First-principles data

formula	space group	system	method	remark	result	expt.
RbLiCl2	Cmcm	-	r²SCAN+rVV10	-	conduction-band density-of-states effective mass 0.45 m_0; N_c at 300 K 7.6e+18 cm⁻³; energy separation to the next conduction band 1.43 eV; hole mass 1.8 m_0; effective hole mass for density of states calculations 7.2 m_0; valence-band effective DOS at 300 K 4.9e+20 cm⁻³	-
boron nitride	F-43m	temperature: 300, grain: 2	r²SCAN+rVV10	-	lattice thermal conductivity κ_L in the c direction at 300 K from the phonon BTE with the r2SCAN functional 867.82 W m-1 K-1	thermal conductivity 760 W/(m K) (300 K)
ZrAl2Si	I4/mmm	-	r²SCAN	metallic, and in good metals electrons carry most of the heat	electronic thermal conductivity at 300 K from the Wiedemann–Franz law (PBEsol) 28 W m-1 K-1; ratio of bulk to shear moduli (K/G) 1.51; longitudinal acoustic velocity 7.17 km s⁻¹; transverse acoustic velocity 4.25 km s⁻¹; average sound velocity 4.71 km s⁻¹; Debye temperature θ_D 549 K; theoretical minimum κ_L 1.3 W m-1 K-1	-
CsNa2PSe4	I-42m	-	r²SCAN+rVV10 shifted to the HSE06 gap	-	n(E ⊥ c) at 589 nm 2.16; refractive index along the c axis at 589 nm 2.13	-
SrCuP2O7	P21/c	T = 600 K	r²SCAN	-	median phonon MFP for thermal transport 11 nm; median v_g of heat-carrying phonons 3.0 km s⁻¹; median heat-carrier lifetime 2.6 ps	-
FeCo2Pd6	P-31m	(0001) facet	r²SCAN	-	γ_surf 1.14 J/m²	-
HfTiZr4Ga4	P4/m	-	r²SCAN	-	atomic volume 19.4 Å3/atom	-
amorphous Y-Al-La-O (cation ratio Y:Al:La = 79:16:5)	-	-	r²SCAN+rVV10	a learned potential made the glass	mass density 4.973 g/cm³; E 110.886 GPa; average cation coordination number 5.883; mean bond distance 2.246 angstrom; formation energy -3.727 eV per atom	-